Calculated properties

We ran DFT (r2SCAN) on Au6SnSb2 [Fdd2] and found that its electronic density of states at the Fermi level N(E$_F$) is 0.32 per eV per atom.

When Ta2PdSe2S4 [C2/m] is calculated with r2SCAN+rVV10, the DOS(E$_F$) (with SOC) is 0.15 per eV per atom.

When HfTa5Nb4 [P4/mmm] is calculated with DFT (r2SCAN), the Hf-5d N(E$_F$) per eV per Hf atom is 1.18, the Ta-5d N(E$_F$) per eV per Ta atom is 1.13 and the Nb-4d N(E$_F$) per eV per Nb atom is 1.11.

When Mg$_3$FeO$_4$ [C2/m] (temperature: 300) is calculated with hybrid DFT (HSE06) (remark: without scattering by spins), the phonon thermal conductivity in the direction of highest conductivity at 300 K from HSE06 Boltzmann transport calculations is 21.19 W m-1 K-1, the average isotopically pure lattice thermal conductivity at 300 K (BTE, HSE06) is 18.81 W m-1 K-1, the a-axis lattice thermal conductivity at 300 K (BTE, HSE06) is 18.87 W m-1 K-1, the κ$_{ph}$,b (300 K, HSE06 BTE) is 15.57 W m-1 K-1 and the phonon thermal conductivity along c at 300 K from Boltzmann transport calculations with the HSE06 hybrid functional is 20.02 W m-1 K-1.

We ran r2SCAN+U+rVV10 shifted to the HSE06 gap on Al$_2$VBr$_8$ [C2/c] and found that its RI (long-wavelength limit) is 1.82, its high-frequency dielectric constant ε$_∞$ is 3.30, its n(589 nm) is 1.85, its Δn (long-wavelength limit) is 0.034, its Δn at 589 nm is 0.038 and its V-number is 37.

When Zr$_4$PtZn [Cmmm] is calculated with WC (remark: doubtful: it includes the strain energy of another functional's geometry), the ΔH$_f$ is -0.44 eV atom⁻¹.

We ran DFT (r2SCAN) on Ba$_3$PdSn$_2$O$_9$ [P-3m1] (at 300 kelvin) and found that its lattice thermal conductivity κ$_L$ of an individual 100 nm crystallite along the a axis is 2.6 W m-1 K-1, its lattice contribution to the thermal conductivity along b within one grain of size 100 nm is 2.6 W m-1 K-1 and its lattice thermal conductivity κ$_L$ of an individual 100 nm crystallite along the c axis is 2.0 W m-1 K-1.

We ran hybrid DFT (HSE06) on AuGaTe$_2$ [I-42d] (remark: doubtful: the gap is so narrow that the bands may be inverted) and found that its m$_h$* (harmonic average over directions) is 0.061 m_e.

We ran DFT (r2SCAN) on Sc$_3$GaN [Cmcm] and found that its bulk modulus B$_0$ is 108 GPa.

When a statistically disordered mixed crystal of Zn$_{0.5}$Mg$_{0.5}$GeP$_2$ [I-42d] is calculated with hybrid DFT (HSE06), the calculated band gap including spin-orbit coupling is 2.04 eV, the calculated minimum vertical gap between the valence and conduction bands is 2.07 eV and the calculated bowing constant of the band gap is -0.03 eV.

We ran r2SCAN+rVV10 shifted to the HSE06 gap on Na$_3$PrHo$_2$Se$_6$ [C2/m] (remark: 4f levels left out) and found that its optical absorption edge at 1 μm⁻¹ (direct transitions only) is 3.44 eV, its calculated optical absorption onset relative to E$_g$ is 0.85 eV, its optical absorption edge at 10 μm⁻¹ (direct transitions only) is 3.55 eV, its linear absorption coefficient (direct transitions, 589 nm) is 0.00 per μm and its η$_{max}$ of an ideal 0.5 μm thick solar cell (direct transitions only) is 1.4 %.

When ordered Ba$_{0.2}$Ca$_{0.8}$Zn [P4/mmm] is calculated with DFT (r2SCAN), the volume is 26.0 Å^3/atom.

When AgBiF$_4$ [I4$_1$/amd] is calculated with DFT (r2SCAN), the shear modulus is 23.1 GPa, the E-modulus is 63.4 GPa, the Poisson's ratio (μ) is 0.37, the ρ is 7.18 g/cm3, the bulk modulus (K) is 82.8 GPa and the A$_U$ is 0.21.

When Lu$_3$SCl$_7$ [P3m1] is calculated with r2SCAN+rVV10, the calculated energy gap is 4.12 eV.

We ran vdW-DF-cx on a neutral Ba vacancy (site 3 of 3) in Ba5LaO6 [C2/m] (36-atom cell, from the pure elements) (remark: doubtful: it includes the strain energy of another functional's geometry) and found that its energy of formation is 1.97 eV.

We ran hybrid DFT (HSE06) on AcMg$_2$NbN$_4$ [Pmn2$_1$] and found that its calculated energy gap is 3.04 eV.

We ran r2SCAN+U on Mg2InWO6 [P1] and found that its In 5s electron count per atom (filled states) is 0.5, its normalized first moment of the occupied In 5s projected density of states about the VBM is -6.95 eV, its In 5p electron count per atom (filled states) is 0.7, its normalized first moment of the occupied In 5p projected density of states about the VBM is -5.44 eV, its W 5d electron count per atom (filled states) is 3.2 and its normalized first moment of the occupied W 5d projected density of states about the VBM is -5.16 eV.

We ran r2SCAN+rVV10 on Rb$_2$Au$_2$ThSe$_4$ [C2/m] and found that its calculated smallest same-k valence-to-conduction gap with SOC is 0.86 eV.

We ran r2SCAN+D3(BJ) on BNbO4 [F-43m] (+2% biaxial strain in the (001) plane) and found that its volume is 18.4 Å^3/atom. Measurements on unstrained BNbO4 (I41/amd) find a volume of 8.81 Å³/atom (diffraction).

We ran r2SCAN+U on Co2Fe3Nb(PO4)6 [R3] and found that its minimum P–O interatomic distance is 1.50 Å, its minimum Fe–O interatomic distance is 1.91 Å, its minimum Nb–O interatomic distance is 1.91 Å and its minimum Co–O interatomic distance is 2.11 Å.

We ran DFT (r2SCAN) on Hf5Si3 [I4/mcm] and found that its ħω_p is 2.47 eV, its RMS Fermi velocity is 2.06 ×10⁵ m/s, its interconnect figure of merit ρλ is 18.1 ×10⁻¹⁶ Ω m², its min. plasma freq. is 2.10 eV, its maximum plasma frequency is 2.63 eV and its ρ$_{0λ}$ along the best axis is 16.8 ×10⁻¹⁶ Ω m².

We ran DFT (r2SCAN) on Ta$_7$Ru [Im-3m] and found that its volume is 17.3 Å^3/atom.

We ran r2SCAN+SOC on Sc$_2$Fe$_3$Rh [P6$_3$/mmc] and found that its orbital moment of Sc for c-axis magnetisation is -0.006 μB and its m$_L$(Sc) with spins along the a direction is -0.004 μB.

We ran B3LYP on MgCu2SiSe4 [Pmn21] (+6.75% shear strain between [010] and [100]) and found that its calculated energy gap is 2.40 eV.

We ran DFT-PBEsol on InAl$_2$NAs$_2$ [I-4m2] (+2% (001) biaxial strain) and found that its lowest zone-centre optic mode frequency (negative when imaginary) is 56.01 cm⁻¹.

When Ti$_2$FeRu [Fm-3m] is calculated with DFT (r2SCAN), the minimum Ti–Fe interatomic distance is 2.61 Å and the minimum Ti–Ru interatomic distance is 2.61 Å.

When MgZn$_2$SnSe$_4$ [I-42m] is calculated with PET-OMAD-S (machine-learned potential) (remark: doubtful: the cell is unstable against strain in DFT), the stiffness matrix element C11 is 50.93 GPa, the stiffness matrix element C12 is 43.98 GPa, the stiffness matrix element C13 is 43.68 GPa, the stiffness matrix element C33 is 62.26 GPa and the stiffness matrix element C44 is -13.41 GPa.

When Ca$_3$Ga$_3$Si$_2$ [Cmcm] is calculated with DFT (r2SCAN), the C44 is 37.7 GPa, the C55 is 47.9 GPa and the C66 is 35.9 GPa.

When a Se$_\text{Hg}$ center in ordered Mg$_{0.5}$Hg$_{0.5}$Se [P-4m2] is calculated with r2SCAN+rVV10 with HSE06 band edges, the double donor level (2+/1+) above E$_v$ is 0.35 eV, the double donor level (2+/1+) below E$_c$ is 1.16 eV, the donor level (1+/0) above E$_v$ is 0.54 eV, the donor ionization energy (1+/0) is 0.98 eV, the transition level (0/2-) above E$_v$ is 1.39 eV and the transition level (0/2-) below E$_c$ is 0.12 eV.

When Fd-3m Ge(100) on P21/c Ca3WO6(001) is calculated with r2SCAN+rVV10, the interfacial work of separation is 1.49 J/m^2, the closest atomic contact across the interface is 1.86 Å and the interface dipole is 2.35 eV.

We ran r2SCAN with HSE06 band edges on interstitial Se in ZnAl2Se4 [I-4] and found that its double donor level (2+/1+) above E$_v$ is 0.88 eV, its double donor level (2+/1+) below E$_c$ is 2.42 eV, its donor level (1+/0) above E$_v$ is 0.90 eV, its donor ionization energy (1+/0) is 2.40 eV, its transition level (0/2-) above E$_v$ is 2.89 eV and its transition level (0/2-) below E$_c$ is 0.41 eV.

We ran hybrid DFT (HSE06) on NaTcF$_6$ [P312] and found that its calculated minimum vertical gap between the valence and conduction bands is 2.12 eV.